Computed values

monoclinic PaYLi2Se4 [P2/m]; DFT-r2SCAN; formation energy: -1.7 eV/atom
tetragonal Pt2Hf2Sr [I4/mmm]; DFT-r2SCAN; mean Bader basin volume (Sr): 19.2 Å³; mean Bader basin volume (Hf): 16.3 Å³; mean Bader basin volume (Pt): 32.5 Å³
monoclinic Cr7Se8 [C2/m]; DFT-r2SCAN; mean interband ε2 from 800 to 2500 nm: 19
hexagonal AlZn3Hf2 [P6_3/mmc]; DFT-r2SCAN; quadrupole coupling size (Zn): 10.5 MHz; highest NQR line (Zn): 3.12 MHz; field gradient Vzz (Al): 1.47 ×10²¹ V/m²; field gradient's asymmetry (Al): 0.00; quadrupole coupling size (Al): 5.20 MHz; highest NQR line (Al): 1.56 MHz
La3Pt2Ge4 [C2/m]; DFT-r2SCAN; states at Fermi level with spin-orbit coupling: 0.48 per eV per atom
tetragonal In3PtZr12 [P4/mmm]; DFT-r2SCAN; volume: 22 Å³/atom
Y3CuZn2 [P4/mmm], (101) surface, 9.9 Å film; DFT-r2SCAN; mean distance to the nearest neighbour: 2.920 Å; distance between the film's outermost nuclei: 9.060 Å; shortest distance between two atoms: 2.783 Å
monoclinic PtLi2O3 [C2/m], conduction electrons; HSE06 + SOC; highest power factor over relaxation time (300 K): 8.8 ×10¹⁰ W/(m K² s); highest power factor over relaxation time (600 K): 24 ×10¹⁰ W/(m K² s); highest power factor over relaxation time (900 K): 36 ×10¹⁰ W/(m K² s)
C14H13NOS [P21]; r²SCAN+rVV10; mean Bader charge (C): 0.06 e; mean Bader charge (H): 0.10 e; mean Bader charge (O): -1.16 e; mean Bader charge (N): -1.27 e; mean Bader charge (S): 0.29 e
tetragonal GaIr2Fe4Si [P-4m2]; DFT-r2SCAN; formation energy: -0.3 eV/atom
monoclinic MoW4Ta(001) [P2_1/m], 15.5 Å slab; MS-PBEl; density of states within about 0.2 eV of the Fermi level: 0.532 states/eV per atom
cubic ThTe [Fm-3m]; r²SCAN+rVV10; volume: 31 Å³/atom [lab value: ThTe (Pm-3m): volume 27.96 Å³/atom (diffraction)]